Computed values

CsCl-type RuGa
functional: r²SCAN
volume: 13 Å³/atom
experimental value: volume = 13.64 Å³/atom (diffraction)

NbS2F2 in P-1, at 1 GPa
functional: SevenNet-l3i5+D3(BJ) (machine-learned potential)
volume: 16 Å³/atom

TiMo3Sn2 in P3m1
functional: r²SCAN
volume: 21 Å³/atom

BaSrLaNbO6 in P222
functional: r²SCAN
volume: 16 Å³/atom

In7As2Sb5 in R3m
functional: MACE-MPA-0+D3(BJ) (machine-learned potential)
volume: 33 Å³/atom

In4Se3 in Pnnm
functional: r²SCAN+rVV10
volume: 28 Å³/atom

Sr3Nb5O15 in C2/m
functional: r²SCAN
volume: 14 Å³/atom

GeF4 in C2/c
functional: HSE06+D3
remark: doubtful: two programs disagree under rVV10
volume: 16 Å³/atom
experimental value: GeF4 (I-43m): volume = 16.50 Å³/atom (diffraction)

Ru2NiSn3 in Cmmm
functional: r²SCAN
volume: 19 Å³/atom

Sc2Co4Ga3 in C2/m
functional: r²SCAN
volume: 14 Å³/atom

MgNi2Te3 in P6_322, +1.6% isotropic strain within the (0001) plane
functional: HISS
volume: 21 Å³/atom

TiV3C4 in R-3m
functional: r²SCAN
volume: 9 Å³/atom

La6Co2Rh in P-31m
functional: r²SCAN+rVV10
volume: 31 Å³/atom

TiAl in I4_1/amd
functional: r²SCAN
volume: 16 Å³/atom

ordered Cs0.5Rb0.5AgS0.5Se0.5 in Amm2
functional: r²SCAN
volume: 37 Å³/atom

NaB3As in P-3m1
functional: r²SCAN
volume: 14 Å³/atom

Cd3Ge5Cl16 in Cm
functional: r²SCAN+rVV10
volume: 27 Å³/atom

Nb3Te in Pm-3n
functional: r²SCAN+rVV10
volume: 18 Å³/atom

AgHgZnInSeS3 in Pc
functional: r²SCAN
volume: 24 Å³/atom

ordered Y2Si0.5Ge0.5Te in P2/m
functional: PET-OMAD-S (machine-learned potential)
volume: 26 Å³/atom

Ta4Rh4Ga2BiSb in I-4
functional: HSE06
volume: 19 Å³/atom

Chevrel-phase TlMo6S8
functional: r²SCAN
volume: 20 Å³/atom

VRh2Ir8 in C2/m
functional: r²SCAN
volume: 14 Å³/atom

Ta4C3SCl in R3m
functional: PBEsol
volume: 14 Å³/atom

C6H16O14 in P-1
functional: r²SCAN+D3(BJ)
volume: 7 Å³/atom
experimental value: volume = 7.50 Å³/atom (295 K, diffraction)

Ru3GaGe2 in P6/mmm, P6/mmm order with 60% unlike pairs
functional: PBEsol
volume: 16 Å³/atom

V2Nb2O7 in C2/m
functional: PBEsol
remark: doubtful
volume: 13 Å³/atom

BaMgPF in P4/nmm
functional: HSE06
volume: 22 Å³/atom

C6F8O4 in P-1, external pressure of 4.5 GPa
functional: PBEsol+D3
volume: 10 Å³/atom

ScNbO4 in P-4m2
functional: PET-OMat-S (machine-learned potential)
volume: 11 Å³/atom

La3Ge2 in R-3
functional: PBEsol
volume: 29 Å³/atom

Ag2Al2Se2TeS in P1
functional: mBEEF
volume: 25 Å³/atom